Calculated properties

Ti migration by the interstitial mechanism in SiC in F-43m (3C, charge +4) was studied in HSE06 hybrid DFT, where its 3D migration barrier equals 3.65 eV.
AuBiCa in P63mc was studied in r2SCAN+rVV10, where its average volume per atom equals 25.7 Å³ per atom. In the lab, AuBiCa (F-43m) shows a volume of 26.80 Å³/atom (diffraction).
Within r2SCAN meta-GGA, BNi6Sc2 in R-3m is found to have a NN Ni–B separation of 1.97 Å and a NN Sc–Ni separation of 2.62 Å.
Al3AsInP3 in Pmm2 ((001)-plane biaxial strain: -0.75%) was studied in r2SCAN meta-GGA, where its average volume per atom equals 22.2 Å³ per atom.